Simulation summary

A neutral palladium vacancy in monoclinic intermetallic PdAl3 in P2_1/m was studied in r2SCAN meta-GGA, where its change in net spin moment caused by a single vacancy equals 0.00 μB. orthorhombic PtSi in Pnma was studied in SCAN, where its formation energy equals -0.81 eV atom⁻¹. When it is measured, the formation enthalpy is -120 kJ/mol (298.15 K). Within r2SCAN meta-GGA, monoclinic MgGa2F6 (magnesium gallium fluoride) in C2/c is found to have an E(VB) − E(VB−1) of 0.81 eV. Within r2SCAN meta-GGA, tetragonal Y4HfAs5 (yttrium hafnium arsenide) in I4/m is found to have an average interband ε₂ between 800 and 2500 nm of 3.9.